P4/nmm Bi2OS2(001) on Cmcm La3TaO7(100) was studied in r2SCAN+rVV10 with HSE06 band edges, where its valence band lineup (Bi$_{2}$OS$_{2}$ measured from La$_{3}$TaO$_{7}$) equals -0.348 eV and its conduction band lineup (Bi$_{2}$OS$_{2}$ measured from La$_{3}$TaO$_{7}$) equals -4.34 eV.
monoclinic Li$_{2}$MnHfS$_{4}$ (P2/m, monoclinic) was studied in r2SCAN, where its m$_{e}$*[010] equals 0.25 m₀, its conduction-band effective mass along the [101] axis equals 0.66 m₀ and its conduction-band effective mass along the [10−1] axis equals 11 m₀.
Within DD-r2SCANH, monoclinic lithium triniobate (LiNb$_{3}$O$_{8}$) (P2$_{1}$/c, monoclinic) is found to have a theoretical direct gap E$_{g}$,dir of 5.255 eV. Measurements on it find a band gap of 3.89 eV (powder, optical absorption edge).
Within HISS, triclinic manganese hexafluorotitanate (MnTiF$_{6}$) (P-1, triclinic) is found to have a volume per atom of 15.6 Å³ per atom.
monoclinic K$_{2}$Y$_{2}$PuS$_{6}$ (C2/m, monoclinic) was studied in r2SCAN+rVV10 shifted to the HSE06 gap, where its long-wavelength refractive index equals 2.16, its ion-clamped dielectric constant equals 4.64, its refractive index at 589 nm equals 2.32, its Δn(λ → ∞) equals 0.225, its 589 nm birefringence equals 0.404 and its direct absorption edge (α = 1 μm⁻¹) equals 2.23 eV.
Within HSE06, tetragonal Rh$_{2}$IrAl (I4/mmm, tetragonal) is found to have a theoretical energy band gap of 0.00 eV.
monoclinic Ca$_{6}$Ag$_{3}$Zn (P2$_{1}$/m, monoclinic) was studied in r2SCAN, where its average volume of calcium atoms by Bader partitioning equals 19.0 Å³, its average volume of silver atoms by Bader partitioning equals 49.4 Å³ and its average volume of zinc atoms by Bader partitioning equals 42.6 Å³.
Within r2SCAN+U+rVV10, monoclinic Tl$_{2}$VBr$_{4}$Cl$_{2}$ (C2/m, monoclinic) is found to have an energy separation to the next valence band of the same spin of 0.10 eV.
Within optB88-vdW, trigonal Ni$_{31}$Si$_{12}$ (P321, trigonal) is found to have a net spin moment of 0.00 Bohr magnetons per atom.
Within r2SCAN, orthorhombic Sc$_{3}$Ge$_{2}$S (Immm, orthorhombic) is found to have a Drude plasma frequency in the a direction of 4.5 eV, a b-axis plasma energy of 3.7 eV and a c-axis plasma frequency of 2.9 eV.
Within r2SCAN+rVV10, K3Sc3NpS8 (R-3m) is found to have a potassium electric field gradient (V$_{zz}$) of -2.22 ×10²¹ V/m², an asymmetry parameter of the electric field gradient at K of 0.62, a magnitude of the K quadrupole coupling constant of 3.24 MHz, a max. NQR freq. (K) of 1.72 MHz, a scandium electric field gradient (V$_{zz}$) of 0.43 ×10²¹ V/m² and an asymmetry parameter of the electric field gradient at Sc of 0.74.
Sr2Ge2Bi (P4/mbm) was studied in r2SCAN+rVV10, where its bulk modulus B$_{0}$ equals 47 GPa.
Within r2SCAN with HSE06 band edges, fluorine incorporated on the oxygen sublattice in orthorhombic Sr$_{2}$ZnPdO$_{5}$ (Cmc2$_{1}$, orthorhombic) (4a (0, 0.36, 0.68)) is found to have a ZPL (h⁺ capture at q = 0) of 1.32 eV and a classical energy barrier for hole capture by multiphonon emission at charge 0 of 0.06 eV.
tetragonal CdNiSn$_{2}$N$_{4}$ (I-4, tetragonal) ((1,1) superlattice) was studied in BEEF-vdW, where its theoretical energy band gap equals 0.00 eV.
tetragonal Sc$_{2}$AgAl$_{9}$ (P4/mmm, tetragonal) was studied in r2SCAN, where its single-crystal elastic constant C11 equals 175 GPa, its single-crystal elastic constant C12 equals 53.1 GPa, its single-crystal elastic constant C13 equals 56.1 GPa, its single-crystal elastic constant C33 equals 159 GPa, its single-crystal elastic constant C44 equals 39.5 GPa and its single-crystal elastic constant C66 equals 60.0 GPa.
rhombohedral FeZr$_{3}$F$_{15}$ (R-3c, rhombohedral) was studied in r2SCAN+U, where its single-crystal elastic constant C11 equals 158 GPa, its single-crystal elastic constant C12 equals 57.3 GPa, its single-crystal elastic constant C13 equals 78.1 GPa, its single-crystal elastic constant C33 equals 202 GPa, its single-crystal elastic constant C44 equals 95.4 GPa and its single-crystal elastic constant C14 equals 39.4 GPa.
Within HISS+SOC, a cubic MgYNiCu(110) slab (F-43m, cubic) (6.9 Å slab) is found to have a theoretical energy band gap of 0.00 eV.
a hexagonal BaIn$_{2}$P$_{2}$(10-11) slab (P6$_{3}$/mmc, hexagonal) (a half layer of BaIn$_{2}$ termination above In) was studied in r2SCAN+rVV10, where its γ$_{surf}$ equals 0.89 J m⁻².
tetragonal BaCo$_{2}$Ge$_{2}$ (I4/mmm, tetragonal) was studied in G₀W₀@r2SCAN, where its G0W0 quasiparticle lifetime of electrons 2 eV above the Fermi level equals 3.9 fs, its hot-electron inelastic mean free path at 2 eV calculated with G0W0 equals 2.48 nm, its hot-electron inelastic mean free path at 5 eV calculated with G0W0 equals 1.2 nm, its G0W0 hole lifetime at 2 eV equals 3.4 fs and its inelastic scattering length of holes at 2 eV in the G0W0 approximation equals 0.4 nm.
defect chalcopyrite zinc indium telluride was studied in r2SCAN+rVV10, where its mean Bader charge on zinc atoms equals 0.57 e, its mean Bader charge on indium atoms equals 0.81 e and its mean Bader charge on tellurium atoms equals -0.55 e.
Within r2SCAN, a cubic MgCu$_{3}$(221) slab (Pm-3m, cubic) is found to have a γ$_{surf}$ of 1.34 J m⁻².
Within HSE06, the chlorine–carbon complex (Cl$_{\mathrm{O}}$–C$_{\mathrm{O}}$) in beta-gallium oxide (C2/m, monoclinic) (remark: C_O–Cl_O(+5) may not be converged; the host may rearrange around C_O–Cl_O(+5); C_O(+5) may not be converged) is found to have a pair binding energy (isolated defects minus complex) for Fermi level at the host's own trapped hole's level of -1.34 eV.
Within r2SCAN, HfTi4Sn (P6/mmm) is found to have a largest local spin moment inside an integration sphere of 0.86 μB.
MgB2C2 (Cmce) was studied in r2SCAN, where its single-crystal elastic constant C44 equals 42.2 GPa, its single-crystal elastic constant C55 equals 36.3 GPa and its single-crystal elastic constant C66 equals 243 GPa.